Calculated properties

| compound | symmetry | method | remark | result | expt. |
|---|---|---|---|---|---|
| gallium(III) antimonide | - | HSE | - | calculated least direct gap 0.86 eV | band gap 0.7 eV (zincblende, 300 K) |
| Ba5(AsO4)3S | P2_1/m, #11 | HSE | - | calculated least direct gap 1.45 eV | - |
| Sr6BiSb2I3 | C2/m, #12 | r2SCAN+rVV10 | - | calculated least direct gap 1.61 eV; calculated band gap with spin-orbit coupling 1.04 eV | - |
| Cs2AgVBr6 | Fm-3m, #225 | HSE | - | calculated least direct gap 2.51 eV | - |
| Mo5O12F3 | P1 | r2SCAN+U | - | calculated least direct gap 0.43 eV | - |
| Ba5Cr5O14 | P-3m1 | HSE | - | calculated least direct gap 1.98 eV; density 5.74 g/cm³; energy above competing phases 7 meV/atom | - |
| K2Mg3F8 | C2/m, #12 | HSE | - | calculated least direct gap 8.84 eV | - |
| Ga4V2O11 | P2_1/c, #14 | HSE | - | calculated least direct gap 4.23 eV | - |
| Ga3VO7 | R3m | HSE | - | calculated least direct gap 5.02 eV | - |
| AgSbOS | Pbcm, #57 | r²SCAN | - | calculated least direct gap 1.76 eV; calculated band gap with spin-orbit coupling 1.70 eV | - |
| Rb2NpSbTe4 | P2/m, #10 | HSE | - | calculated least direct gap 1.70 eV | - |
| NaCeBe2H8 | R-3, #148 | HSE | - | calculated least direct gap 3.42 eV | - |
| Zn2FeV3O11 | P-1 | HSE | - | calculated least direct gap 3.50 eV | - |
| SiPN3 | Cc, #9 | HSE | - | calculated least direct gap 5.89 eV | - |
| FrNaH2 | P4/nmm, #129 | HSE | - | calculated least direct gap 3.67 eV; calculated band gap with spin-orbit coupling 3.44 eV; calculated least direct gap with spin-orbit coupling 3.64 eV | - |
| Al2SbP | I-42d, #122 | HSE06+D3 | - | calculated least direct gap 1.74 eV; density 3.64 g/cm³; energy above competing phases 32 meV/atom | - |
| Fe(NH3)2C2O4 | C2/c, #15 | HSE | - | calculated least direct gap 2.71 eV | - |
| antimony thiophosphate | P-1, #2 | r2SCAN+rVV10 | - | calculated least direct gap 2.19 eV; calculated band gap with spin-orbit coupling 2.15 eV | - |
| CsAu2PSe4 | I222, #23 | HSE | - | calculated least direct gap 2.04 eV; calculated band gap with spin-orbit coupling 1.94 eV; calculated least direct gap with spin-orbit coupling 1.97 eV | - |
| C6H10Cl2N2 | C2/c | HSE | - | calculated least direct gap 5.36 eV; calculated band gap with spin-orbit coupling 5.33 eV | - |
| Te2SO7 | Pmn2_1, #31 | HSE | - | calculated least direct gap 4.56 eV; calculated band gap with spin-orbit coupling 4.34 eV; calculated least direct gap with spin-orbit coupling 4.46 eV | - |
| Cs3RbK2H6 | C2/m, #12 | HSE | - | calculated least direct gap 3.51 eV; calculated band gap with spin-orbit coupling 3.45 eV | - |
| CsOsF6 | R-3m | HSE | - | calculated least direct gap 3.84 eV | - |
| K3MnRh3S8 | R-3m, #166 | r²SCAN | - | calculated least direct gap 0.73 eV | - |
| Li2CeHgSe4 | P2/m | HSE | - | calculated least direct gap 0.97 eV; calculated band gap with spin-orbit coupling 0.86 eV; calculated least direct gap with spin-orbit coupling 0.86 eV | - |
| manganocolumbite (manganese(II) niobate) | - | r2SCAN+U | - | calculated least direct gap 2.77 eV | - |
| Rb2Dy2US6 | C2/m, #12 | r2SCAN+rVV10 | 4f levels left out | calculated least direct gap 0.97 eV | - |
| Th4Cm3O14 | C2/m, #12 | HSE | - | calculated least direct gap 1.43 eV; calculated band gap with spin-orbit coupling 1.41 eV | - |
| TaTeCl9 | P-1 | r2SCAN+rVV10 | - | calculated least direct gap 2.91 eV; calculated band gap with spin-orbit coupling 2.79 eV | - |
| Sr5(BO3)3Br | C222_1, #20 | PBE0 | - | calculated least direct gap 6.45 eV; density 4.27 g/cm³; energy above competing phases 11 meV/atom | - |
| Ni2Mn3O8 | C2/m, #12 | HSE | - | calculated least direct gap 3.07 eV | - |
| diantimony trisulfide | Pnma, #62 | HSE06+D3 | - | calculated least direct gap 1.69 eV; density 4.91 g/cm³; energy above competing phases -82 meV/atom | smallest direct gap 1.72 eV (single crystal, optical absorption), density 4.63 g/cm³ (stibnite, calculated from X-ray cell) |